harmonic phonons (r²SCAN, with PBEsol+U's Born charges) predicts that triclinic Al7InMn3SrTe16 in P1 has a r2SCAN first phonon gap ω_top/ω_bottom (no gap = 1) of 1.06, a zero-point energy (ZPE) calculated with r2SCAN of 27.4 meV per atom, a r2SCAN phonon entropy Sph(298 K) of 1137 J/(mol K) and a Cv (r2SCAN, harmonic, T = 298 K) of 658 J/(mol K). r²SCAN gives MAB phase Mn2AlB2 in Cmmm a volume V at T = 300 K of 9.76 A^3/atom, a ρ(300 K) of 5.39 g/cm^3, a static-lattice bulk modulus of 129 GPa, a bulk modulus at 0 K of 124 GPa, a bulk modulus at 300 K of 122 GPa and an isobaric heat capacity at 300 K of 95.5 J/(mol K). Measurements on Mn2AlB2 (Cmmm) find a volume of 9.35 Å³/atom (diffraction). r²SCAN gives orthorhombic PdNiY2 in Pmn2_1 an energy above the convex hull of 20 meV per atom, a cohesive energy of the solid of 4.88 eV/atom, a Fermi-level density of states of 0.72 per eV per atom, a bare Sommerfeld coefficient of 6.84 mJ/(mol K²) and a ρ of 6.71 g/cm^3. r²SCAN+rVV10, harmonic, at constant volume gives orthorhombic MgBaTe2 in Pnma a Cv (r2SCAN, harmonic, T = 298 K) of 96.8 J/(mol K). r²SCAN+U predicts that Mg2FeIrO6 in R3 has an energy above the convex hull of 64 meV per atom, a Fermi-level density of states of 0.08 per eV per atom, a bare Sommerfeld coefficient of 1.9 mJ/(mol K²), a ρ of 6.32 g/cm^3 and a SOC-corrected formation energy of -1.951 eV/atom. r²SCAN+U predicts that rhombohedral HfMn3Ba4O12 in R-3m has an isochoric heat capacity CV at T = 50 K of 76 J/(mol K), an isochoric heat capacity CV at T = 100 K of 176 J/(mol K), an isochoric heat capacity CV at T = 200 K of 320 J/(mol K), an isochoric heat capacity CV at T = 298 K of 394 J/(mol K), an isochoric heat capacity CV at T = 600 K of 468 J/(mol K) and an isochoric heat capacity CV at T = 1000 K of 486 J/(mol K). r²SCAN gives tetragonal Ag3Pd12Fe in P4/mmm an energy above the convex hull of 23 meV per atom, a cohesive energy of the solid of 3.97 eV/atom, a Fermi-level density of states of 0.93 per eV per atom, a bare Sommerfeld coefficient of 35.0 mJ/(mol K²) and a ρ of 11.32 g/cm^3. PBEsol+DMFT gives trigonal Ni2LaMgP2 in P-3m1 (-1% (11-20) biaxial strain) a Sommerfeld coefficient of 7.968 mJ/(mol K²). r²SCAN predicts that Hf2Pd2In in P4/mbm has an energy above the convex hull of 10 meV per atom, a cohesive energy of the solid of 5.34 eV/atom, a Fermi-level density of states of 0.47 per eV per atom, a bare Sommerfeld coefficient of 5.50 mJ/(mol K²), a ρ of 12.01 g/cm^3 and a SOC-corrected formation energy of -0.676 eV/atom. r²SCAN gives Co2PdAl3 in P4/mmm an energy above the convex hull of 24 meV per atom, a cohesive energy of the solid of 4.70 eV/atom, a Fermi-level density of states of 0.31 per eV per atom, a bare Sommerfeld coefficient of 4.32 mJ/(mol K²) and a ρ of 6.81 g/cm^3. PBEsol+DMFT gives a (10-10) film of PdRhAs (roughly 11 angstroms thick, using the ordered phase's crystallographic axes, outermost palladium atoms replaced by platinum) a Sommerfeld coefficient of 2.739 mJ/(mol K²). r²SCAN+rVV10 gives monoclinic GaSr6N in C2/m an energy above the convex hull of 85 meV per atom, a cohesive energy of the solid of 2.75 eV/atom, a Fermi-level density of states of 0.66 per eV per atom, a bare Sommerfeld coefficient of 12.40 mJ/(mol K²) and a ρ of 3.26 g/cm^3. r²SCAN gives orthorhombic Mo4TaTi in Cmmm an energy above the convex hull of 0.0 meV per atom, a cohesive energy of the solid of 6.03 eV/atom, a Fermi-level density of states of 0.52 per eV per atom, a bare Sommerfeld coefficient of 7.44 mJ/(mol K²), a ρ of 10.6 g/cm^3 and a SOC-corrected formation energy of -0.174 eV/atom. r²SCAN predicts that orthorhombic MoNb2Ge6 in C222 has an energy above the convex hull of 36 meV per atom, a cohesive energy of the solid of 4.87 eV/atom, a Fermi-level density of states of 0.29 per eV per atom, a bare Sommerfeld coefficient of 6.21 mJ/(mol K²) and a ρ of 8.38 g/cm^3. r²SCAN gives Nb3Fe8Pt in R3m an energy above the convex hull of 51 meV per atom, a cohesive energy of the solid of 5.29 eV/atom, a Fermi-level density of states of 0.93 per eV per atom, a bare Sommerfeld coefficient of 26.4 mJ/(mol K²), a ρ of 9.55 g/cm^3 and a SOC-corrected formation energy of -0.102 eV/atom. r²SCAN predicts that tetragonal AuRuNb2 in P4/mmm has an energy above the convex hull of 69 meV per atom, a cohesive energy of the solid of 5.82 eV/atom, a Fermi-level density of states of 0.91 per eV per atom, a bare Sommerfeld coefficient of 8.56 mJ/(mol K²), a ρ of 12.07 g/cm^3 and a SOC-corrected formation energy of -0.193 eV/atom. r²SCAN gives monoclinic Mo2Nb4Ti3 in C2/m an energy above the convex hull of 58 meV per atom, a cohesive energy of the solid of 5.68 eV/atom, a Fermi-level density of states of 1.08 per eV per atom, a bare Sommerfeld coefficient of 22.95 mJ/(mol K²) and a ρ of 7.66 g/cm^3. r²SCAN+rVV10 predicts that Cu2GeTe3 in P1 has an energy above the convex hull of 25 meV per atom, a cohesive energy of the solid of 3.39 eV/atom, a Fermi-level density of states of 0.19 per eV per atom, a bare Sommerfeld coefficient of 2.64 mJ/(mol K²), a ρ of 6.11 g/cm^3 and a SOC-corrected formation energy of -0.083 eV/atom. In experiments on Cu2GeTe3 (phase not stated), the formation enthalpy is -92 kJ/mol (298 K, EMF). In experiments on Cu2GeTe3 (tetragonal), the density is 6.13 g/cm³ (X-ray density from measured cell). r²SCAN gives hexagonal Ag3F4 in P6_3/m a vibrational entropy at 50 K of 49.7 J/(mol K), a vibrational entropy at 100 K of 114.8 J/(mol K), a vibrational entropy at 200 K of 211.4 J/(mol K), a vibrational entropy at 298 K of 275.1 J/(mol K), a vibrational entropy at 600 K of 393.4 J/(mol K) and a vibrational entropy at 1000 K of 481.6 J/(mol K). r²SCAN gives tetragonal ZnSb2O6 in P4_2/mnm an isochoric heat capacity CV at T = 50 K of 18.9 J/(mol K), an isochoric heat capacity CV at T = 100 K of 62.1 J/(mol K), an isochoric heat capacity CV at T = 200 K of 126.9 J/(mol K), an isochoric heat capacity CV at T = 298 K of 164.7 J/(mol K), an isochoric heat capacity CV at T = 600 K of 205.2 J/(mol K) and an isochoric heat capacity CV at T = 1000 K of 216.9 J/(mol K). r²SCAN gives CuSn with 2 of 10 Cu atoms replaced by Pt a ΔV/V on formation from the elements of -4.77 %, a heat of formation of -0.190 eV/atom and a reaction energy for formation from competing phases of -0.0024 eV/atom. r²SCAN predicts that orthorhombic Pt3Ta2S8 in Pbam has an isochoric heat capacity CV at T = 50 K of 68 J/(mol K), an isochoric heat capacity CV at T = 100 K of 147 J/(mol K), an isochoric heat capacity CV at T = 200 K of 248 J/(mol K), an isochoric heat capacity CV at T = 298 K of 285 J/(mol K), an isochoric heat capacity CV at T = 600 K of 313 J/(mol K) and an isochoric heat capacity CV at T = 1000 K of 320 J/(mol K). PBEsol+DMFT predicts that MgLa3Ru in Pm-3m has a Sommerfeld coefficient of 7.890 mJ/(mol K²). r²SCAN+rVV10 gives triclinic YPSe3S in P-1 an isochoric heat capacity CV at T = 50 K of 46.8 J/(mol K), an isochoric heat capacity CV at T = 100 K of 88.8 J/(mol K), an isochoric heat capacity CV at T = 200 K of 123.0 J/(mol K), an isochoric heat capacity CV at T = 298 K of 135.0 J/(mol K), an isochoric heat capacity CV at T = 600 K of 145.8 J/(mol K) and an isochoric heat capacity CV at T = 1000 K of 148.2 J/(mol K). r²SCAN gives tetragonal Pd9Y2Ca in P4/mmm an energy above the convex hull of 18 meV per atom, a cohesive energy of the solid of 4.70 eV/atom, a Fermi-level density of states of 0.53 per eV per atom, a bare Sommerfeld coefficient of 15.0 mJ/(mol K²) and a ρ of 9.48 g/cm^3. r²SCAN gives ScNi4B in P6/mmm an energy above the convex hull of 18 meV per atom, a cohesive energy of the solid of 5.25 eV/atom, a Fermi-level density of states of 0.42 per eV per atom, a bare Sommerfeld coefficient of 5.88 mJ/(mol K²) and a ρ of 7.03 g/cm^3. r²SCAN predicts that tetragonal TiTmGe in P4/nmm has an energy above the convex hull of 0.0 meV per atom, a Fermi-level density of states of 0.39 per eV per atom, a bare Sommerfeld coefficient of 2.79 mJ/(mol K²), a ρ of 7.90 g/cm^3 and a non-4f contribution to the total magnetic moment of 0.51 μB per formula unit. r²SCAN gives tetragonal Zn2Mg4Y in P4_2/mnm an energy above the convex hull of 59 meV per atom, a cohesive energy of the solid of 2.13 eV/atom, a Fermi-level density of states of 0.42 per eV per atom, a bare Sommerfeld coefficient of 6.86 mJ/(mol K²) and a ρ of 3.55 g/cm^3. r²SCAN predicts that orthorhombic CaO2 in Immm has an isochoric heat capacity CV at T = 50 K of 6.3 J/(mol K), an isochoric heat capacity CV at T = 100 K of 25.8 J/(mol K), an isochoric heat capacity CV at T = 200 K of 50.4 J/(mol K), an isochoric heat capacity CV at T = 298 K of 60.0 J/(mol K), an isochoric heat capacity CV at T = 600 K of 69.9 J/(mol K) and an isochoric heat capacity CV at T = 1000 K of 72.9 J/(mol K). PBEsol+DMFT predicts that trigonal Nb2TaHfC2 in P3m1 (with the lattice vectors of TiTaNb2C2) has a Sommerfeld coefficient of 8.802 mJ/(mol K²). r²SCAN predicts that orthorhombic CrGaPt2O8 in Cmmm has a vibrational entropy at 50 K of 7 J/(mol K), a vibrational entropy at 100 K of 37 J/(mol K), a vibrational entropy at 200 K of 116 J/(mol K), a vibrational entropy at 298 K of 191 J/(mol K), a vibrational entropy at 600 K of 364 J/(mol K) and a vibrational entropy at 1000 K of 506 J/(mol K). r²SCAN predicts that NdMgPt in P-62m (remark: 4f levels left out) has an energy above the convex hull of 0.0 meV per atom, a Fermi-level density of states of 0.80 per eV per atom, a bare Sommerfeld coefficient of 5.67 mJ/(mol K²), a ρ of 8.91 g/cm^3 and a SOC-corrected formation energy of -0.945 eV/atom.